Al2SnCl8 in C2/c / HSE / calculated direct band gap 5.04 eV
δ-UO3 / HSE / calculated direct band gap 3.65 eV / ρ_calc 6.85 g/cm^3; vs experimental value: density 6.69 g/cm³ (δ, cubic); UO3 (P21): band gap 2.17 eV (experimental value quoted from Idriss)
Fr2YAgCl6 in Fm-3m / HSE / calculated direct band gap 5.76 eV / calculated E_g (with SOC) 5.27 eV / calculated smallest direct gap including spin–orbit coupling (SOC) 5.71 eV
Li2AgNiCl6 in P1 / HSE / calculated direct band gap 1.40 eV
LiCa3OsO6 in R-3c / HSE / calculated direct band gap 2.71 eV
Ti2NbO5 in Pc / r2SCAN+U / calculated direct band gap 1.01 eV
Mn7Si2O18 in P4_2/mnm / r2SCAN+U / calculated direct band gap 0.78 eV
Nd3Cu3Sb4 in I-43d / HSE (remark: 4f levels left out) / calculated direct band gap 0.55 eV
CsLiPuO3 in P2_1/m / r2SCAN+U / calculated direct band gap 1.57 eV / calculated E_g (with SOC) 1.40 eV
rock-salt RbCl in Fm-3m / AM05 / calculated direct band gap 4.96 eV; vs experimental value: band gap 8.29 eV
LiCo(PO4)(OH) in P-1 / HSE / calculated direct band gap 4.13 eV
Tl2ZrI2Br4 in C2/m / HSE / calculated direct band gap 3.11 eV / calculated E_g (with SOC) 2.90 eV / calculated smallest direct gap including spin–orbit coupling (SOC) 2.98 eV